{"formula": "CuUSn2S5", "sg": "Cmc21", "xc": "r2SCAN+rVV10", "field gradient Vzz (Cu) [×10²¹ V/m²]": -3.91, "field gradient's asymmetry (Cu)": 0.81, "quadrupole coupling size (Cu) [MHz]": 20.8, "highest NQR line (Cu) [MHz]": 11.5}
{"formula": "FeSrF6", "sg": "P-1", "xc": "r2SCAN+U", "bulk modulus [GPa]": 30}
{"formula": "Cu3ZnCr8Se16", "sg": "R3m", "xc": "r2SCAN", "vibrational free energy (50 K) [meV/atom]": 31, "vibrational free energy (100 K) [meV/atom]": 28, "vibrational free energy (200 K) [meV/atom]": 10, "vibrational free energy (298 K) [meV/atom]": -19, "vibrational free energy (600 K) [meV/atom]": -150, "vibrational free energy (1000 K) [meV/atom]": -384}
{"formula": "AgCuAl2", "sg": "I-4m2", "case": "on the lattice of AgCuZn2", "xc": "PBEsol", "phonon-limited resistivity at 300 K [μΩ cm]": 8.4}
{"formula": "PdCo2Zr3", "sg": "P4/mmm", "xc": "r2SCAN", "remark": "metallic, and in good metals electrons carry most of the heat", "bulk over shear modulus": 2.74, "longitudinal sound speed [km/s]": 5.04, "transverse sound speed [km/s]": 2.50, "mean sound speed [km/s]": 2.80, "Debye temperature [K]": 323, "minimum lattice thermal conductivity [W/(m K)]": 0.84}
{"formula": "LaYO3", "sg": "P-6m2", "xc": "PET-MAD-S 1.6 (machine-learned potential)", "lowest optical phonon at the zone centre (negative if imaginary) [cm⁻¹]": 95.23, "mean lattice thermal conductivity at 300 K [W/(m K)]": 12.29, "lattice thermal conductivity across the c axis at 300 K [W/(m K)]": 9.873, "lattice thermal conductivity along the c axis at 300 K [W/(m K)]": 17.13, "mean lattice thermal conductivity at 300 K with a single isotope of each element [W/(m K)]": 12.30}
{"formula": "Ca2KCs3F9", "sg": "P-3m1", "xc": "r2SCAN", "mean Bader basin volume (Cs) [Å³]": 35.7, "mean Bader basin volume (K) [Å³]": 17.6, "mean Bader basin volume (Ca) [Å³]": 11.3, "mean Bader basin volume (F) [Å³]": 17.3}
{"formula": "IrNdSi3", "sg": "I4mm", "case": "electrons as charge carriers", "xc": "r2SCAN + spin-orbit coupling", "remark": "The undoped crystal's own electrons and holes change the coefficient by 10 μV/K or more up to 10²¹ per cm³ at 300 K, up to 10²¹ at 600 K and up to 10²¹ at 900 K, and the second set's often at heavier doping and lower temperature too. Those values, of which some even have their sign reversed, hang on the overlap, and on giving electrons and holes the same relaxation time. In the DFT code and without spin-orbit coupling, HSE06 gives these bands no gap", "Seebeck coefficient at 300 K (doping 1e+18 per cm³) [μV/K]": 2, "Seebeck coefficient at 300 K (doping 1e+19 per cm³) [μV/K]": 2, "Seebeck coefficient at 300 K (doping 1e+20 per cm³) [μV/K]": 1, "Seebeck coefficient at 300 K (doping 1e+21 per cm³) [μV/K]": 0}
{"formula": "CuAu8Ge2", "sg": "C2/m", "xc": "PBEsol", "bulk modulus [GPa]": 137}
{"formula": "Ni2TiHfSi8", "sg": "P2/m", "xc": "PET-OMat-S (machine-learned potential)", "transverse speed of sound in a polycrystal [km/s]": 3.479, "elastic Debye temperature [K]": 465.5}
{"formula": "Sr2AlNbO6", "sg": "Fm-3m", "measured": "a = 7.779 Å (295 K, X-ray powder diffraction)", "xc": "HSE06", "density [g/cm³]": 5.538, "mean distance to the nearest neighbour [Å]": 2.086, "lattice constant a [Å]": 7.770, "mean distance from the Sr site to its 12 nearest neighbours [Å]": 2.747}
{"formula": "bcc cesium (110)/cubic MgAu (110) stack", "xc": "r2SCAN+rVV10", "work of separation [J/m²]": 0.725, "shortest distance across [Å]": 3.40, "contact potential [eV]": -2.04}
{"formula": "FeCo2Ga", "sg": "Fm-3m", "xc": "CHGNet 0.3.0 (machine-learned potential)", "remark": "without LO-TO splitting", "highest zone-center phonon frequency [cm-1]": 153}
{"formula": "Ga2Th3S2", "sg": "Immm", "xc": "r2SCAN", "formation energy [eV/atom]": -1.20}
{"formula": "GaAuTa2", "sg": "Cmm2", "xc": "optB88-vdW", "formation energy [eV/atom]": -0.08}
{"formula": "NiPdP", "sg": "P-62m", "xc": "r2SCAN", "density [g/cm³]": 8.702, "mean distance to the nearest neighbour [Å]": 2.330, "lattice constant a [Å]": 5.980, "lattice constant c [Å]": 3.625, "mean distance from the Pd site to its 11 nearest neighbours [Å]": 2.664}
{"formula": "ZnIr4La2P3", "sg": "P-4m2", "xc": "r2SCAN", "remark": "metallic, and in good metals electrons carry most of the heat", "bulk over shear modulus": 2.57, "longitudinal sound speed [km/s]": 4.86, "transverse sound speed [km/s]": 2.46, "mean sound speed [km/s]": 2.76, "Debye temperature [K]": 318, "minimum lattice thermal conductivity [W/(m K)]": 0.82}
{"formula": "Sr3Fe2IrO9", "sg": "C2/m", "xc": "r2SCAN+U", "energy above hull [meV/atom]": 0.0, "density [g/cm³]": 6.45, "formation energy with spin-orbit coupling [eV/atom]": -2.208}
{"formula": "Sc4As2SeS", "sg": "P2/m", "xc": "r2SCAN", "electrons per atom (filled shells, Se 4p)": 4.8, "band centre from the Fermi level (filled shells, Se 4p) [eV]": -5.03, "electrons per atom (filled shells, S 3p)": 4.8, "band centre from the Fermi level (filled shells, S 3p) [eV]": -5.25}
{"formula": "AuBO2", "sg": "C2/c", "xc": "HSE06+BSE", "refractive index at 589 nm with excitons": 2.208}
{"formula": "Pb3In4", "sg": "R-3m", "case": "keeping the In4Sn3 lattice", "xc": "r2SCAN", "mean distance to the nearest neighbour [Å]": 3.013, "mean distance from the Pb site to its 6 nearest neighbours [Å]": 3.114}
{"formula": "RuNi2Ca4C5", "sg": "C2/m", "xc": "r2SCAN", "formation energy [eV/atom]": -0.20}
{"formula": "RuCsH2F8", "sg": "C2/m", "xc": "r2SCAN", "electrons per atom (filled shells, F 2p)": 5.5, "band centre from the valence band top (filled shells, F 2p) [eV]": -2.95}
{"formula": "C17H15N3O4S", "sg": "P-1", "case": "Cl on O's site, site 2i at 0.48 0.56 0.74, in equilibrium with the phases into which the crystal would decompose", "xc": "r2SCAN+rVV10 with HSE06 band edges", "formation energy with Fermi level at valence band top (charge -1) [eV]": 3.90}
{"formula": "C10H8N4O2", "sg": "P21/c", "xc": "r2SCAN+rVV10", "nearest neighbours (C–H) [Å]": 1.08, "nearest neighbours (C–N) [Å]": 1.17, "nearest neighbours (C–O) [Å]": 1.31}
{"formula": "ZnIn2Te4", "sg": "I-4", "xc": "r2SCAN+rVV10", "elastic constant (C16) [GPa]": 0.3}
{"formula": "Sn3CuIr4La2", "sg": "P-4m2", "xc": "r2SCAN", "remark": "metallic, and in good metals electrons carry most of the heat", "bulk over shear modulus": 4.04, "longitudinal sound speed [km/s]": 3.97, "transverse sound speed [km/s]": 1.71, "mean sound speed [km/s]": 1.93, "Debye temperature [K]": 209, "minimum lattice thermal conductivity [W/(m K)]": 0.54}
{"formula": "ZnO (zinc oxide)", "sg": "P3m1", "measured": "ZnO (P63mc): volume 11.90 Å³/atom (293 K, diffraction)", "xc": "rigid-ion Morse (force field)", "volume [Å³/atom]": 11.7}
{"formula": "Cr", "sg": "Im-3m", "xc": "LDA", "density of states within about 0.2 eV of the Fermi level [states/eV per atom]": 0.695, "mean Fermi velocity [10⁵ m/s]": 5.470}
{"formula": "SnLaTe", "sg": "I4/mmm", "xc": "r2SCAN+rVV10", "resistivity times mean free path along worst axis [×10⁻¹⁶ Ω m²]": 81.8}
{"formula": "AlGa7Te2Se6", "sg": "P3m1", "case": "-2% [1-100] uniaxial strain", "xc": "r2SCAN+D3(BJ)", "lattice constant a [Å]": 3.784, "lattice constant c [Å]": 32.68, "density [g/cm³]": 5.035, "mean distance to the nearest neighbour [Å]": 2.462, "shortest distance from Te to its first shell of neighbours [Å]": 2.588, "longest distance from Te to its first shell of neighbours [Å]": 2.598}
{"formula": "La6NiOs2Br3", "sg": "C2/m", "xc": "r2SCAN+rVV10", "mean Bader basin volume (La) [Å³]": 24.7, "mean Bader basin volume (Ni) [Å³]": 26.8, "mean Bader basin volume (Os) [Å³]": 32.2, "mean Bader basin volume (Br) [Å³]": 35.6}